Simulation summary

## trigonal HfAgCsBr6 (P-31c, no. 163)
r2SCAN+rVV10 results
cell volume per atom: 38.5 A^3/atom

## orthorhombic CrAs
rev-vdW-DF2 results
cell volume per atom: 15.1 A^3/atom
lab value: volume 15.57 Å³/atom (diffraction)

## trigonal TiTa3C2Si2 (P3m1, no. 156)
PET-OMat-S (machine-learned potential) results
cell volume per atom: 13.6 A^3/atom

## Ag24OS7Br8 (P-1)
r2SCANh results
cell volume per atom: 21.8 A^3/atom

## NiIr5 (Cm)
DFT (r2SCAN) results
cell volume per atom: 13.8 A^3/atom

## TiRh6Au2 (Immm)
DFT (PBEsol) results
cell volume per atom: 14.5 A^3/atom

## Au2HgGeTeSSe2 (P1)
SG4 results
cell volume per atom: 24.8 A^3/atom

## hexagonal NbSe2 (P63/mmc, no. 194), [1-100] axis strained uniaxially by +3%
r2SCAN+D3(BJ) results
cell volume per atom: 22.0 A^3/atom
lab value: unstrained NbSe2 (P-6m2): volume 21.56 Å³/atom (diffraction)

## cubic WLaBaKO6 (F-43m, no. 216)
hybrid DFT (HSE06) results
cell volume per atom: 15.8 A^3/atom

## tetragonal Zn4MgS5 (I-4, no. 82)
DFT (r2SCAN) results
cell volume per atom: 20.2 A^3/atom

## orthorhombic CdCu2SiS4 (Pmn21, no. 31), pressure: 5 GPa
AM05 results
cell volume per atom: 18.0 A^3/atom
lab value: CdCu2SiS4 (Pmn21) at ambient pressure: volume 19.24 Å³/atom (diffraction)

## triclinic AgBaF6 (P-1, no. 2)
DFT (r2SCAN) results
cell volume per atom: 14.4 A^3/atom

## InSeBr (P3m1)
DFT-LDA results
cell volume per atom: 26.2 A^3/atom

## tetragonal NiW (P4/mmm, no. 123)
DFT-LDA results
cell volume per atom: 12.7 A^3/atom

## trigonal PuScNaCl6 (P-31c, no. 163)
r2SCAN+U results
cell volume per atom: 27.3 A^3/atom

## CS2 (Cmce), at 2 GPa
r2SCAN+rVV10 results
cell volume per atom: 21.4 A^3/atom

## rhombohedral SnZnF6 (R-3, no. 148)
r2SCAN+rVV10 results
cell volume per atom: 12.7 A^3/atom
lab value: volume 13.55 Å³/atom (diffraction)

## tetragonal BSi2As (I-42d, no. 122)
DFT (PBEsol) results
cell volume per atom: 16.2 A^3/atom

## trigonal Rh2Ni2O5 (P-3, no. 147)
r2SCAN+U results
cell volume per atom: 10.1 A^3/atom

## monoclinic Mn2CuSrO5 (P2/c, no. 13)
r2SCAN+U results
cell volume per atom: 11.5 A^3/atom

## cubic AlCsH4 (F-43m, no. 216)
DFT (PBEsol) results
cell volume per atom: 19.8 A^3/atom

## tetragonal Ga2In2AsSb3 (P-4m2, no. 115)
hybrid DFT (HSE06) results
cell volume per atom: 30.3 A^3/atom

## monoclinic Hf2VSeS5 (Cm, no. 8), pressure: 2 GPa
rVV10 results
cell volume per atom: 20.7 A^3/atom

## cubic InNaK2F6 (Fm-3m, no. 225)
PET-MAD-S 1.6 (machine-learned potential) results
cell volume per atom: 15.5 A^3/atom